{"formula": "hexagonal MnPdGe", "sg": "P-62m, no. 189", "xc": "r2SCAN", "largest local moment [Bohr magnetons]": 3.90, "magnetisation μ0M [T]": 0.92, "absolute DOS spin polarization at EF [%]": 1, "energy gain of the FM state over the most stable alternative spin configuration [meV per magnetic atom]": 9.1, "measured": "net moment = 1.17 μB/atom (at 6 K)"}
{"formula": "orthorhombic MgSnAsP", "sg": "I2₁2₁2₁, no. 24", "case": "(211)-oriented surface", "xc": "r2SCAN", "specific surface energy [J/m2]": 0.79}
{"formula": "monoclinic BaHI₃O₉", "sg": "P2₁/c, no. 14", "xc": "r2SCAN", "average QTAIM atomic volume of Ba [Å^3]": 23.8, "average QTAIM atomic volume of H [Å^3]": 2.1, "average QTAIM atomic volume of I [Å^3]": 16.4, "average QTAIM atomic volume of O [Å^3]": 15.6}
{"formula": "tetragonal Fr₂SrV₄O₁₂", "sg": "P4/mmm, no. 123", "xc": "r²SCAN+U", "phonon contribution to the Helmholtz free energy (T = 50 K) [meV atom⁻¹]": 66, "phonon contribution to the Helmholtz free energy (T = 100 K) [meV atom⁻¹]": 62, "phonon contribution to the Helmholtz free energy (T = 200 K) [meV atom⁻¹]": 47, "phonon contribution to the Helmholtz free energy (T = 298 K) [meV atom⁻¹]": 24, "phonon contribution to the Helmholtz free energy (T = 600 K) [meV atom⁻¹]": -82, "phonon contribution to the Helmholtz free energy (T = 1000 K) [meV atom⁻¹]": -277}
{"formula": "Li3BaSr2BiSb2", "sg": "Amm2", "xc": "r²SCAN shifted to the HSE06 gap with spin–orbit coupling", "long-wavelength refractive index": 3.02, "optical dielectric constant": 9.13, "n at 589 nm": 4.02, "double refraction at long wavelengths": 0.009, "double refraction for 589 nm light": 0.186, "optical absorption edge at 1 μm⁻¹ (direct transitions only) [eV]": 1.64}
{"formula": "orthorhombic Ni₃Cu", "sg": "Pnma, no. 62", "xc": "r2SCAN", "net spin moment [μB per atom]": 0.47}
{"formula": "monoclinic PtTa₂Te₆", "sg": "C2/m, no. 12", "xc": "r²SCAN+D3(BJ)", "average volume per atom [Å^3/atom]": 26.5}
{"formula": "hexagonal ZrBeSi", "sg": "P6₃/mmc, no. 194", "case": "spin-orbit: if heavy", "xc": "r2SCAN", "minimum over directions of the phonon-limited resistivity ρ at 300 K (r2SCAN, with SOC correction if any) [uOhm cm]": 14.10, "resistivity along the most resistive direction divided by that along the least resistive (r²SCAN, any spin-orbit correction included)": 1.06, "phonon-limited resistivity at 77 K from the Ziman formula (r2SCAN, including any spin-orbit correction) [uOhm cm]": 1.23, "r2SCAN phonon-limited temperature coefficient of resistivity α at 300 K with any correction for spin-orbit coupling [% per K]": 0.437, "r2SCAN Drude scattering time τ of electrons at 300 K, including any SOC correction [fs]": 48.9, "Drude plasma frequency from r2SCAN, SOC-corrected where applicable [eV]": 2.61}